crystal  symmetry  method  B0 [GPa]  lab value
Fe2AlB2  P4/mbm  r2SCAN  256  Fe2AlB2 (Cmmm): bulk modulus 162.4 GPa (298 K, mechanical resonance)
beryllium selenate  #82  r2SCAN  34  -